Computed values

When rock-salt BaS (Fm-3m) is calculated with PBE, the αV/3 (300 K) is 14.51 ppm/K, the mode-averaged Grüneisen parameter at room temperature is 1.512, the molar heat capacity at constant pressure and 300 K is 49.16 J/(mol K) and the standard entropy at 298.15 K is 81.00 J/(mol K). In experiments on BaS (Fm-3m), the linear thermal expansion coefficient is 12 10⁻⁶/K (cubic, 298 to 1273 K), the heat capacity is 49.4 J/(mol K) (298.15 K) and the standard entropy is 18.7 cal/(mol K) (298.15 K, low-temperature calorimetry).

We ran PBEsol on Sr (Im-3m) and found that its αV/3 (300 K) is 27.24 ppm/K, its mode-averaged Grüneisen parameter at room temperature is 1.234, its molar heat capacity at constant pressure and 300 K is 26.33 J/(mol K) and its standard entropy at 298.15 K is 54.93 J/(mol K). In experiments on Sr (Fm-3m), the linear thermal expansion coefficient is 22.5 10⁻⁶/K (298 K), the Grüneisen parameter is 1 and the standard entropy is 54.4 J/(mol K) (298 K). In experiments on Sr (fcc, Fm-3m), the heat capacity is 26.4 J/(mol K).

When CuPt (P4/mmm) is calculated with PET-OMAD-S (machine-learned potential), the αV/3 (300 K) is 13.81 ppm/K, the mode-averaged Grüneisen parameter at room temperature is 2.720, the molar heat capacity at constant pressure and 300 K is 49.34 J/(mol K) and the standard entropy at 298.15 K is 73.94 J/(mol K).

We ran PBEsol on rock-salt NaF (Fm-3m) and found that its αV/3 (300 K) is 31.84 ppm/K, its mode-averaged Grüneisen parameter at room temperature is 1.571, its molar heat capacity at constant pressure and 300 K is 47.20 J/(mol K) and its standard entropy at 298.15 K is 51.32 J/(mol K). Experimentally, it has a linear thermal expansion coefficient of 33.5 10⁻⁶/K (cubic, single crystal), a Grüneisen parameter of 1.51 (298 K), a heat capacity of 47 J/(mol K) (298 K) and a standard entropy of 51.5 J/(mol K) (298.15 K).

When Al3GaP4 (P-43m) is calculated with PET-OMAD-S (machine-learned potential), the αV/3 (300 K) is 3.293 ppm/K, the mode-averaged Grüneisen parameter at room temperature is 0.472, the molar heat capacity at constant pressure and 300 K is 168.40 J/(mol K) and the standard entropy at 298.15 K is 183.12 J/(mol K).

When InSb is calculated with PET-OMAD-S (machine-learned potential), the αV/3 (300 K) is 0.057 ppm/K, the mode-averaged Grüneisen parameter at room temperature is 0.007, the molar heat capacity at constant pressure and 300 K is 48.34 J/(mol K) and the standard entropy at 298.15 K is 87.66 J/(mol K). Experiment gives it a linear thermal expansion coefficient of 5.04 10⁻⁶/K (I, single crystal, 300 K), a Grüneisen parameter of 0.56 (high-temperature value, thermal expansion), a heat capacity of 49.1 J/(mol K) (273.2 K) and a standard entropy of 86.2 J/(mol K) (zincblende, 298 K).

When ordered Zn₀.₇₅Hg₀.₂₅Te (P-43m) is calculated with PBEsol, the αV/3 (300 K) is 7.822 ppm/K, the mode-averaged Grüneisen parameter at room temperature is 0.833, the molar heat capacity at constant pressure and 300 K is 48.62 J/(mol K) and the standard entropy at 298.15 K is 87.84 J/(mol K).

We ran PBE on hexagonal close-packed Li and found that its αV/3 (300 K) is 36.93 ppm/K, its mode-averaged Grüneisen parameter at room temperature is 0.824, its molar heat capacity at constant pressure and 300 K is 23.56 J/(mol K) and its standard entropy at 298.15 K is 26.98 J/(mol K). When Li (Im-3m) is measured, the linear thermal expansion coefficient is 46 10⁻⁶/K (298 K, CRC Handbook value) and the Grüneisen parameter is 0.95 (295 K, from measured thermal expansion and compressibility). When Li (bcc, Im-3m) is measured, the heat capacity is 24.86 J/(mol K) (293 K) and the standard entropy is 29.12 J/(mol K) (298 K).

When B2 RhAl is calculated with PET-OMAD-S (machine-learned potential), the αV/3 (300 K) is 9.518 ppm/K, the mode-averaged Grüneisen parameter at room temperature is 1.919, the molar heat capacity at constant pressure and 300 K is 45.38 J/(mol K) and the standard entropy at 298.15 K is 50.66 J/(mol K).

When Na₂HF (P4/mmm) is calculated with PET-OMAD-S (machine-learned potential), the αV/3 (300 K) is 34.15 ppm/K, the mode-averaged Grüneisen parameter at room temperature is 1.298, the molar heat capacity at constant pressure and 300 K is 81.44 J/(mol K) and the standard entropy at 298.15 K is 90.04 J/(mol K).

When KCl is calculated with PBEsol, the αV/3 (300 K) is 37.51 ppm/K, the mode-averaged Grüneisen parameter at room temperature is 1.589, the molar heat capacity at constant pressure and 300 K is 51.16 J/(mol K) and the standard entropy at 298.15 K is 82.84 J/(mol K). In experiments on it, the linear thermal expansion coefficient is 36.5 10⁻⁶/K (rocksalt), the Grüneisen parameter is 1.6 (298 K, thermal expansion), the heat capacity is 51.3 J/(mol K) (298 K) and the standard entropy is 82.59 J/(mol K) (sylvite, 298 K).

We ran PET-OMAD-S (machine-learned potential) on ordered SrTe₀.₇₅Se₀.₂₅ (Pm-3m) and found that its αV/3 (300 K) is 19.66 ppm/K, its mode-averaged Grüneisen parameter at room temperature is 1.904, its molar heat capacity at constant pressure and 300 K is 50.50 J/(mol K) and its standard entropy at 298.15 K is 90.62 J/(mol K).